formula  symmetry  case  functional  remark  formation energy from the elements [eV atom⁻¹]  observed
intermetallic Ag12Al5Sn  P-62m, no. 189  -  HSE06  -  -0.04  -
Sr4Mg3Al  P4/mmm  -  r²SCAN+rVV10  doubtful: it includes the strain energy of another functional's geometry  -0.07  -
KZnBiSb (potassium zinc bismuth antimonide)  I4/mmm, no. 139  -  r²SCAN  -  -0.30  -
MgZn5SiO8  Immm, no. 71  -  WC  doubtful: it includes the strain energy of another functional's geometry  -1.83  -
half-Heusler ThPtSn  -  -  r²SCAN  -  -1.18  -
Ti4PtAg  Cmmm  -  HSE06  doubtful: it relaxed to a cell whose proportions differ from the given one's by over 8%  -0.38  -
MnCoFe2Pd6Ni6  I4mm, no. 107  -  LDA  doubtful: it includes the strain energy of another functional's geometry  0.03  -
ScxY1−xAlO3 (x = 0.25)  Pnma, no. 62  randomly substituted solid solution  r²SCAN  -  -3.61  -
FeCo2AlC (iron cobalt aluminum carbide)  P4/mmm, no. 123  -  WC  doubtful: it includes the strain energy of another functional's geometry  -0.23  -
Er5GaS4 (erbium gallium sulfide)  I4/m, no. 87  -  r²SCAN+rVV10  -  -2.01  -
Cu2ZrTeSe2  C2/m, no. 12  -  r²SCAN  -  -0.77  -
Y3Si2S8Br  C2/c, no. 15  -  r²SCAN  -  -1.67  -
intermetallic PdIn  C2/m, no. 12  -  r²SCAN  -  -0.57  PdIn (Pm-3m): formation enthalpy -122.8 kJ/mol (powder, 320 K, liquid-tin solution calorimetry)
Rb6AuBr3Cl2  C2/m, no. 12  -  r²SCAN+rVV10  -  -1.77  -
InGa2Al3Sb6  P3m1  -  r²SCAN+SOC  -  -0.23  -
Tl3Ce2US6  C2/m  -  r²SCAN+rVV10  -  -1.56  -
intermetallic V2AuCu  P4/mmm, no. 123  -  PBEsol  -  0.09  -
Ti8AlSb2 (titanium aluminum antimonide)  C2/m, no. 12  -  r²SCAN  -  -0.35  -
KCuGa2Cl8 (potassium copper gallium chloride)  P-3, no. 147  -  r²SCAN+rVV10  -  -1.45  -
Hg3Ta2(SO4)F10  Fdd2, no. 43  -  r²SCAN+rVV10  -  -2.50  -
Sb4AsSe7  P-3m1, no. 164  -  rev-vdW-DF2  -  -0.18  -
BaCa3Te4 (barium calcium telluride)  Cmmm, no. 65  -  r²SCAN  -  -1.94  -
As8Se3  R-3m, no. 166  -  r²SCAN+D4  -  -0.04  -
Ta2GeSi3  P4mm, no. 99  -  r²SCAN+SOC  -  -0.30  -